SrSbTe2F (space group P4/nmm) was studied in r2SCAN+rVV10, where its cohesive energy of the solid equals 3.85 eV/atom, its mass per unit volume equals 5.69 g/cm3 and its formation energy per atom including spin-orbit coupling equals -1.719 eV/atom.

Within HSE06 with spin-orbit coupling where it matters, averaged at 300 K, over all directions, Ag₂MgS₄Si (space group I4̄) is found to have a direction-averaged hole mass from HSE06 of 1.37 mₑ.

L12 AgCu₃ was studied in HSE06, where its E_f equals 0.06 eV/atom.

Ga₂Mg₃PdY₃ (space group P6̄2m) was studied in r2SCAN (remark: metallic, and in good metals electrons carry most of the heat), where its bulk/shear modulus ratio equals 1.63, its compressional wave velocity equals 5.05 km/s, its shear-wave speed cs equals 2.94 km/s, its mean sound velocity vm equals 3.26 km/s, its Debye temperature (ΘD) equals 345 K and its lower limit of lattice thermal conductivity equals 0.77 W/(m K).

AcAsOZn (space group P4/nmm) was studied in PBEsol, where its average volume per atom equals 19.7 Å3/atom.

Within vdW-DF3-opt2, Ag2CdSnTe4 (space group I-42m) is found to have a calculated Eg of 0.00 eV.

CsF₇K₂Mg₂ (space group I4/mmm) was studied in r2SCAN, where its magnitude of the K quadrupole coupling constant equals 1.55 MHz, its highest nuclear quadrupole resonance frequency of potassium equals 0.774 MHz, its Vzz at the Mg nucleus equals -0.122 ×10²¹ V/m², its asymmetry parameter η of the Mg EFG tensor equals 0.00, its magnitude of the Mg quadrupole coupling constant equals 0.587 MHz and its highest nuclear quadrupole resonance frequency of magnesium equals 0.176 MHz.

Within r2SCAN+rVV10 shifted to the HSE06 gap, CsBaPSe4 (space group P21/m) is found to have a calculated blueshift of the absorption onset from the bandgap of 0.37 eV, a direct-transition absorption onset at α = 10 × 10⁴ cm⁻¹ of 3.51 eV, a linear absorption coefficient (direct transitions, 589 nm) of 0.00 per μm and a theoretical maximum power conversion efficiency of a 0.5 μm thick solar cell from direct absorption of 8.6 %.

Within r2SCAN, CdBeSe2 (space group Pna21) is found to have a Se rms displacement from equilibrium along a, ⟨u_a²⟩^(1/2), at 298 K of 0.098 angstrom, a u_rms(Se) along b at 298 K of 0.094 angstrom and a square root of the c-axis mean-square displacement (MSD) of Se at 298 K of 0.093 angstrom.

Within r2SCAN+rVV10, S₃Sb₄Se₃ (space group Pmc2₁) is found to have an E_f of -0.30 eV/atom.

Within r2SCAN, GaS₈V₄ (space group F4̄3m) is found to have a reflectivity (450 nm) of 37 %, a reflectivity (550 nm) of 34 %, a reflectivity (633 nm) of 35 % and a reflectivity (650 nm) of 39 %.

EuLiLuS₃ (space group C2/m) was studied in r2SCAN, where its Eu-5d N(EF) per eV per Eu atom equals 0.019, its Eu-4f N(EF) per eV per Eu atom equals 1.29, its Lu-5d N(EF) per eV per Lu atom equals 0.018, its Lu-4f N(EF) per eV per Lu atom equals 0.00 and its S-3p N(EF) per eV per S atom equals 0.009.

Bi substituting for Te in a sheet of Ag2TeI6 (1 in 4) was studied in r2SCAN, where its ΔE_sub equals -1.02 eV.

Br₄Cs₂Sr (space group Cmce) was studied in a hybrid's calculation of manganese's light (HSE06 ΔSCF on r2SCAN+U's structure, scaled to measurement), where its luminescence energy of divalent manganese equals 2.16 eV.

Within r2SCAN, Ga₅In₂P₆Sb (space group R3m) is found to have a lowest optical phonon frequency at Γ (imaginary shown as negative) of 33.80 cm^-1.

Within r2SCAN+rVV10, CsPuSe₃Zn (space group Cmcm) is found to have a mh* (∥ c) of 0.44 mₑ and a mh* (∥ a) of 2.6 mₑ.

CaMgSe₄Sn₂ (space group P2/m) was studied in r2SCAN+rVV10, where its energy above the convex hull equals 94 meV per atom, its cohesive energy of the solid equals 3.82 eV/atom, its mass per unit volume equals 5.05 g/cm3 and its formation energy per atom including spin-orbit coupling equals -1.091 eV/atom.

Within WC, NbSi (space group P213) (remark: doubtful: it includes the strain energy of another functional's geometry) is found to have an E_f of -0.52 eV/atom.

Within r2SCAN, AsCuSiZr (space group P4/nmm) is found to have an electron–phonon coupling constant λ of 0.18, a percentage of the electron-phonon coupling constant λ from the three lowest branches of 8 %, a superconducting transition temperature of 0.00 K, a Tc (anisotropic) of 0.00 K, an electronic specific heat coefficient γ including electron-phonon enhancement of 1.6 mJ/(K² mol of formula units) and a DOS at EF summed over both spin channels of 0.15 per eV per atom.

Hf4GePN2 (space group P-6m2) was studied in r2SCAN, where its (ρλ)_max (worst transport axis) equals 35.9 ×10⁻¹⁶ Ω m².

Within r2SCAN, AlGaZn₄ (space group F4̄3m) is found to have an interband ε2 at 3 eV of 5.0 and an interband ε2 at 5 eV of 1.1.

amorphous Ga44Zn27Si16Sn13 oxide was studied in r2SCAN with HSE06's shift (remark: a learned potential made the glass), where its refractive index n at λ = 633 nm equals 1.856.

Within HSE06, Hf2Al (space group I4/mmm) is found to have an average volume per atom of 20.3 Å3/atom.

Within r2SCAN, IrMnZr₂ (space group P4/mmm) is found to have a reflectivity (450 nm) of 45 %, a reflectivity (550 nm) of 54 %, a reflectivity (633 nm) of 59 % and a reflectivity (650 nm) of 61 %.